First-principles data

At the DFT-HSE06 level, AgTi4Se8 in R-3m shows a sizes of the largest moments within atomic spheres (Ti) of 0.28 μB.
At the HISS level, rhombohedral Ir$_4$P$_4$Te$_3$S in R3 (+3% biaxial strain in the (0001) plane) shows a lowest optical phonon at the zone centre (negative if imaginary) of 100.9 cm⁻¹.
According to DFT-r2SCAN, fergusonite thulium niobate has a mean phonon frequency (Tm) of 134 cm-1, a mean phonon frequency (Nb) of 266 cm-1 and a mean phonon frequency (O) of 450 cm-1.
At the rVV10 level, Hf2TiTe6 in P-3m1 (-2% biaxial strain in the (0001) plane) shows a lowest optical phonon at the zone centre (negative if imaginary) of 19.08 cm⁻¹.
At the DFT-HSE06 level, monoclinic AmWO$_4$ in C2/c shows a sizes of the largest moments within atomic spheres (Am) of 5.50 μB and a sizes of the largest moments within atomic spheres (W) of 0.39 μB.
According to DFT-r2SCAN, rhombohedral ZnIn$_2$SnO$_6$ in R3 has a volume of 12 Å³ per atom.
According to DFT-r2SCAN, Cu2MnSiSe4 in Pmn21 has a mean Bader charge (Cu) of 0.42 e, a mean Bader charge (Mn) of 1.13 e, a mean Bader charge (Si) of 2.11 e and a mean Bader charge (Se) of -1.02 e.
At the DFT-r2SCAN level, tetragonal SrMn$_2$AsP in I4mm (at 600 K) shows a median speed (heat carriers along the worst direction) of 1.9 km/s and a median lifetime (heat carriers along the worst direction) of 4.9 ps.
According to DFT-r2SCAN, cubic YNbRu$_2$ in Fm$\bar{3}$m has an interband ε2 (0.5 eV) of 105, an interband ε2 (0.75 eV) of 59, an interband ε2 (1 eV) of 38, an interband ε2 (1.25 eV) of 38, an interband ε2 (1.5 eV) of 43 and an interband ε2 (2 eV) of 23.
Experimentally, unstrained Rb2SnCl6 (Fm-3m) has a refractive index of 1.665 (powder, at 589 nm, grain immersion in white light). According to r²SCAN+D3(BJ), vacancy-ordered double perovskite rubidium hexachlorostannate (-2% uniaxial strain along [001]) has a lowest optical phonon at the zone centre (negative if imaginary) of 30.33 cm⁻¹, a mean electronic relative permittivity of 2.828, a long-wavelength refractive index (mean over directions) of 1.682 and a birefringence (extraordinary less ordinary index) of 0.001.
At the DFT-r2SCAN level, SrMg2Zn3 in Cmcm shows a states at the Fermi level of 0.41 per eV per atom.
According to r²SCAN+rVV10 with HSE06 band edges, I4/mmm CaO2(001) on P21/c ZrO2(11-1) has a valence offset (film less substrate) of 0.589 eV and a conduction offset (film less substrate) of 0.497 eV.
At the DFT-r2SCAN level, triclinic NiPd$_2$Sn$_8$ in P$\bar{1}$ shows a states at the Fermi level of 0.48 per eV per atom.
At the DFT-PBEsol level, trigonal TiVRuC in P$\bar{3}$m1 shows a lowest optical phonon at the zone centre (negative if imaginary) of 39.10 cm⁻¹, a resistivity from phonons at 300 K (in the basal plane) of 32.49 μΩ cm, a resistivity from phonons at 300 K (along c) of 90.65 μΩ cm, an electron-phonon coupling constant λ of 0.657 and an electrons' mean free path at 300 K of 2.645 nm.
At the DFT-r2SCAN level, Nb3Ru2Ir in Cmmm shows a mean Bader charge (Nb) of 1.17 e, a mean Bader charge (Ru) of -1.05 e and a mean Bader charge (Ir) of -1.41 e.
According to r²SCAN+rVV10, WTeS on MoSeTe has a binding energy of 18.0 meV/Å², a spacing of 3.63 Å and an interface dipole of 0.140 eV.
According to DFT-r2SCAN, tetragonal SrNiAuP in P4/nmm has an electrons per atom (filled shells, Ni 3d) of 8.9, a band centre from the Fermi level (filled shells, Ni 3d) of -2.40 eV, an electrons per atom (filled shells, Au 5d) of 9.8, a band centre from the Fermi level (filled shells, Au 5d) of -4.47 eV, an electrons per atom (filled shells, P 3p) of 4.2 and a band centre from the Fermi level (filled shells, P 3p) of -3.93 eV.
At the HSE06 + SOC level, electrons in the conduction band of monoclinic Sr$_2$TiO$_4$ (strontium orthotitanate) in P2$_1$/c shows a Seebeck coefficient at 900 K (doping 1e+18 per cm³) of -626 μV/K, a Seebeck coefficient at 900 K (doping 1e+19 per cm³) of -429 μV/K, a Seebeck coefficient at 900 K (doping 1e+20 per cm³) of -240 μV/K and a Seebeck coefficient at 900 K (doping 1e+21 per cm³) of -107 μV/K.
According to r²SCAN + SOC, tetragonal TiVBi in I4/mmm has an orbital moments (spins along c, V) of -0.021 μB, an orbital moments (spins along a, Ti) of -0.002 μB and an orbital moments (spins along a, V) of -0.006 μB.
According to DFT-r2SCAN, tetragonal CuZn$_2$F$_6$ in P4$_2$/mnm has an energy above hull of 20 meV/atom, a cohesive energy of 3.66 eV/atom and a density of 5.00 g/cm³.
According to r²SCAN+rVV10, trigonal ZrHfS$_3$Te in P3m1 (+1% biaxial strain in the (0001) plane) has a density of states within about 0.2 eV of the Fermi level of 0.195 states/eV per atom, an energy relative to the unstrained cell of 2.083 meV/atom and a mean in-plane stress, positive in tension of 1.377 GPa.
At the DFT-r2SCAN level, Sr2Zn3Ga4Sn in P-4m2 shows a colour CIELAB (L*) of 81, a colour CIELAB (a*) of -2, a colour CIELAB (b*) of -2 and a colour CIELAB (C*) of 3.
According to r²SCAN+U+rVV10, triclinic EuCr$_2$F$_{12}$ in P$\bar{1}$ has a site moments (Eu) of 6.00 μB.
According to DFT-r2SCAN, rhombohedral Ca$_3$Al$_2$(SeO$_3$)$_6$ in R$\bar{3}$c (at 600 K) has a cubic forces at classical thermal displacements percent of harmonic of 21, a four phonon percent of heat carrying phonons scattering of 7 and a tunnelling percent of conductivity of 32.
At the r²SCAN+rVV10 level, Ba2SrNpS6 in P21/c shows a hole mass (along b) of 3.2 m_e, a hole mass (at 11° from the normal to the bc plane) of 10 m_e and a hole mass (at 11° from c) of 23 m_e.
According to DFT-r2SCAN, monoclinic CaY$_2$ScSe$_4$ in P2/m has a permittivity at 633 nm (ε1) of -2.4 and a permittivity at 633 nm (ε2) of 1.7.
According to r²SCAN+rVV10, Ga2AlAsTe3 in Cm has a mean electron mass of 0.25 electron masses.
According to DFT-r2SCAN, V2Mo2Al in C2/m has a field gradient Vzz (Al) of 0.05 ×10²¹ V/m², a field gradient's asymmetry (Al) of 0.28, a quadrupole coupling size (Al) of 0.160 MHz and a highest NQR line (Al) of 0.047 MHz.
At the B3LYP level, monoclinic PbCu$_{16}$Si$_7$O$_{24}$ in Pm shows a density of 4.53 g/cm³ and an energy above competing phases of 155 meV/atom.
At the DFT-r2SCAN level, tetragonal YSc$_2$MgC in P4/mmm (remark: metallic, and in good metals electrons carry most of the heat) shows a bulk over shear modulus of 1.33, a longitudinal sound speed of 6.95 km/s, a transverse sound speed of 4.26 km/s, a mean sound speed of 4.70 km/s, a Debye temperature of 505 K and a minimum lattice thermal conductivity of 1.1 W/(m K).
At the r²SCAN+rVV10 level, monoclinic Sb$_2$S$_3$ (antimony trisulfide) in P2$_1$/c (at 300 K) shows a median free path (heat carriers) of 20 nm, a median speed (heat carriers) of 1.5 km/s and a median lifetime (heat carriers) of 14 ps.
According to r²SCAN+rVV10, monoclinic Cs$_2$Ag$_2$PaTe$_4$ in C2/m has a volume of 35 Å³ per atom.